Calculated properties

PbMg2I6 (R-3) by HSE06 -> computed band gap 3.90 eV
Al3BN2P2 (P-4m2), +1.6% uniaxial strain along [001] by r²SCAN -> computed band gap 0.52 eV
SrSc2Se4 (P2/m) by HSE06 -> computed band gap 1.60 eV
ScZrP (Pnma) by GGA-PBEsol -> computed band gap 0.00 eV
Li7Bi2S3Br7 (P3m1) by HSE06 -> computed band gap 0.77 eV
MgScSe2I (I-4m2) by rev-vdW-DF2 -> computed band gap 1.57 eV
cubic antiperovskite Ca3NSb by SCAN -> computed band gap 0.61 eV
RhVO4 (Cmm2) by HSE06 -> computed band gap 0.97 eV
Ba3Co(CN)3 (P63/m) by r²SCAN -> computed band gap 0.79 eV
MgBe2N2 (P-3m1), under 1.5 GPa pressure by GW (G0W0 from PBEsol) -> computed band gap 5.67 eV
Zr2CN (P4/mmm) by LDA -> computed band gap 0.00 eV
Lu2Ni12Si5 (R-3m) by r²SCAN -> computed band gap 0.00 eV
NaScPb (Pnma) by r²SCAN -> computed band gap 0.68 eV
InSb, (10-10) surface slab, roughly 12 angstroms thick by r²SCAN -> computed band gap 0.86 eV
Sb2(AsO4)(PO4) (P21/m) by DD-r²SCANH with spin-orbit coupling -> computed band gap 6.14 eV
Ca3ReC3 (P63/m) by r²SCAN -> computed band gap 0.00 eV
NaBaAu3Sb2 (R-3m) by r²SCAN+rVV10 -> computed band gap 0.00 eV
half-Heusler TiNiSi, -1.2% [001] uniaxial strain by GW (G0W0 from PBE) -> computed band gap 1.08 eV
LiBaAs (P-6m2), under 0.5 GPa pressure by HSE06@PBE -> computed band gap 1.23 eV
InB3P4 (P-4m2) by LDA -> computed band gap 0.00 eV
trigonal YOF, under 5 GPa pressure by HSE06 -> computed band gap 6.80 eV [measured: YOF (R-3m) at ambient pressure: band gap 7.2 eV (powder)]
B14Se5 (Cm) by HSE06 -> computed band gap 2.91 eV
LiZn4N3 (P3m1) by HSE06 -> computed band gap 0.72 eV
V2SeBr2 (P-3m1) by r²SCAN+rVV10 -> computed band gap 1.81 eV
HfTa2C3 (C2/m), +1.5% [010] uniaxial strain by GGA-PBE -> computed band gap 0.00 eV
Cu3AlGa2O6 (C2/m) by r²SCANh -> computed band gap 2.50 eV
LaLiSi3 (I4mm), on the lattice of LaRhSi3 by GGA-PBE -> computed band gap 0.00 eV
3C-SiC (F-43m), -1% [110] uniaxial strain by rSCAN -> computed band gap 1.63 eV [measured: unstrained SiC (β, sphalerite, F-43m): band gap 2.3 eV (298 K)]
KNbS2 (P63/mmc) by HSE06 -> computed band gap 1.34 eV
bütschliite K2CaC2O6 by r²SCAN+D3(BJ) -> computed band gap 5.14 eV
AlBAs2 (P-4m2) by HSE06@PBE -> computed band gap 1.31 eV
K2Ag2SnS4 (Fddd) by HSE06 -> computed band gap 2.56 eV [measured: K2Ag2SnS4 (orthorhombic): band gap 2.66 eV]